Computed values

[r2SCAN] monoclinic trizinc divanadate (Zn₃V₂O₈) in No. 15: dimensionless Fröhlich hole–LO-phonon coupling strength = 4.6, electron Fröhlich coupling constant = 4.9
[r2SCAN] Ba6Sr2MgCa3 in Imm2: B0 = 11 GPa
[LDA] monoclinic calcium triphosphide (CaP₃) in No. 12, (110) surface, thickness t = 10.6 Å (remark: doubtful: it includes the strain energy of another functional's geometry): E_surf = 1.0 J/m²
[r²SCAN+rVV10] tetragonal Sr₈Bi₅S in No. 82: nearest-neighbour Sr–S distance = 3.13 Å, nearest-neighbour Sr–Bi distance = 3.31 Å
[r2SCAN] orthorhombic ZnTi₆N₄ in No. 63: reflectivity for light of wavelength 450 nm = 50 %, reflectivity for light of wavelength 550 nm = 54 %, reflectivity for light of wavelength 633 nm = 57 %, reflectivity for light of wavelength 650 nm = 57 %
[r2SCAN] monoclinic ZrGe₂O₆ in No. 15: distance to the convex hull = 69 meV atom⁻¹, cohesive energy = 5.79 eV/atom, crystal density = 4.32 g/cm^3
[r2SCAN] tetragonal Ti₂Ni₃Al in No. 123: Drude plasma energy ħΩ_p = 4.72 eV, root mean square (RMS) electron velocity on the Fermi surface = 3.55 ×10⁵ m/s, ρλ = 8.31 ×10⁻¹⁶ Ω m², smallest intraband plasma frequency = 3.23 eV, ωp,max = 5.31 eV, product of resistivity and electron mean free path along the most favourable axis = 6.58 ×10⁻¹⁶ Ω m²
[r²SCAN+rVV10 with HSE06 band edges] orthorhombic K₂GeAs₂ in No. 72, substitutional nickel impurity at the germanium site, in the growth limit that most favours this defect: defect formation energy at mid-gap = 1.21 eV
[r2SCAN] V10Ge3Si3 in Fmm2: calculated band gap = 0.0 eV
[r2SCAN] monoclinic LiGeVO₅ in No. 11: hole eff. mass (11° from c) = 1.4 m_e, effective hole mass parallel to b = 1.9 m_e, hole mass 11° off the bc-plane normal = 13 m_e
[WC] AuNiO2 in R-3m: lowest optical phonon frequency at Γ (imaginary shown as negative) = 108.0 cm-1
[PBEsol] Th2NSbO in I-4m2: average volume per atom = 20 Å^3/atom
[r²SCAN+U] Ca2FeMoO6 in P21/c: magnetization M = 0.0 μ_B/atom [experiment: net moment 0.36 μB/atom (give or take 0.1, with Fe on 4% of the Mo sites, at 5 K, by SQUID magnetometry, on a polycrystal)]
[r2SCAN] hexagonal CaZnSi in No. 194: magnetization M = 0.0 μ_B/atom
[r2SCAN] rhombohedral molybdenum triboride (MoB₃) in No. 166: B–B nearest-neighbor distance = 1.72 Å, nearest-neighbour Mo–B distance = 2.33 Å
[r2SCAN] monoclinic MgPuF₅ in No. 15: nearest-neighbour Mg–F distance = 1.94 Å, nearest-neighbour Pu–F distance = 2.23 Å